MnBr3 [R-3c]
functional: r²SCAN+U+rVV10
volume: 26.1 Å³/atom

InGeTe3 [R-3]
functional: r²SCAN+rVV10
shear modulus: 15 GPa
Young's modulus: 38 GPa

CdI2-type SnSe2
functional: a relaxation time of 10 fs in r²SCAN with spin-orbit coupling
peak power factor with electrons at 600 K for 10 fs: 42.2 μW/(cm K²)
peak power factor with holes at 600 K for 10 fs: 51.4 μW/(cm K²)

TaPb7Se2 [P3m1]
functional: r²SCAN+rVV10, from the Fermi surface
mean plasma frequency: 5.62 eV

antifluorite K2Se
functional: PBE
volume: 38.3 Å³/atom
experiment: volume = 37.69 Å³/atom (diffraction)

K2LaBrF4 [P4/mmm]
functional: PBEsol
rise of pressure for each kelvin at fixed volume and 300 K by PBEsol: 2.79 MPa/K

BaHgO2 [R-3m]
functional: HSE06
calculated least direct gap: 3.99 eV

ordered Cs0.5Na0.5AcO2 [P6_3/mmc]
functional: GW (G₀W₀@r²SCAN)
calculated band gap: 5.10 eV

CdIn2Se4 [I-42m]
functional: HSE06
calculated band gap: 1.69 eV
experiment: CdIn2Se4 (α, P-42m): band gap = 1.55 eV (indirect, photoconductivity)

B2NP [P3m1], under biaxial strain of -0.75% in the (0001) plane
functional: PBEsol
lattice constant a: 2.855 Å
lattice constant c: 4.859 Å
density: 3.225 g/cm³
mean distance to the nearest neighbour: 1.684 Å
shortest distance from P to its first shell of neighbours: 1.836 Å
longest distance from P to its first shell of neighbours: 1.975 Å

YScGe [I4/mmm]
functional: r²SCAN
largest atomic moment: 0.25 μB
magnetisation: 0.14 T
size of the spin polarisation at Fermi level: 53 %
lead of parallel spins over the best other order: 26 meV per magnetic atom

ZrVSiN [R3m]
functional: MACE-MPA-0 (machine-learned potential)
lowest optical phonon at the zone centre (negative if imaginary): 91.40 cm⁻¹